Calculated properties

Calculations on Li2Sc2USe6 in C2/m with r²SCAN yield a volume per atom of 23.8 Å3/atom.

With r2SCAN+U+rVV10, we obtain for triclinic AgWCl6 in P-1 a volume per atom of 23.6 Å3/atom.

With r²SCAN, we obtain for rhombohedral Ba2BiOsO6 in R-3 a volume per atom of 15.4 Å3/atom.

Calculations on hexagonal Nb6CN5 in P-6m2 with PET-OMat-S (machine-learned potential) yield a volume per atom of 11.2 Å3/atom.

Calculations on rhombohedral La8SiAs3Te4 in R-3m with r2SCAN+rVV10 yield a volume per atom of 31.7 Å3/atom.

With r²SCAN, we obtain for a random alloy of TiCu0.5Ir0.5Si in Pnma a volume per atom of 14.1 Å3/atom.

With PET-OMat-S (machine-learned potential), we obtain for rhombohedral ordered In0.25Ga0.75As0.25Sb0.75 in R3m a volume per atom of 30.1 Å3/atom.

Calculations on trigonal TiBr2 in P-3m1 with r2SCAN+U+rVV10 yield a volume per atom of 27.2 Å3/atom.

Calculations on monoclinic BaSr2Y2Cu2PtO10 in Cm with r²SCAN yield a volume per atom of 13.8 Å3/atom.

With GGA-PBEsol, we obtain for orthorhombic Pt10CdIn in Cmmm (1 + 1 superlattice) a volume per atom of 15.6 Å3/atom.

With r2SCAN+rVV10, we obtain for monoclinic Tl5InI6 in C2/m a volume per atom of 41.8 Å3/atom.

Calculations on trigonal As2Se3 in P-3m1 with r2SCAN+rVV10 yield a volume per atom of 23.4 Å3/atom. Experimentally, As2Se3 (P21/c) has a volume of 25.62 Å³/atom (diffraction).

With MS-PBEl, we obtain for V3WSi2C2 in P3m1 a volume per atom of 11.7 Å3/atom.

Calculations on trigonal NaCaNpBr6 in P-31c with r2SCAN+U yield a volume per atom of 34.2 Å3/atom.

Calculations on orthorhombic Mn2Pd3Cu in Pmmm with r²SCAN yield a volume per atom of 14.2 Å3/atom.

With GGA-PBEsol, we obtain for orthorhombic LaYCu2In6 in Amm2 a volume per atom of 22.6 Å3/atom.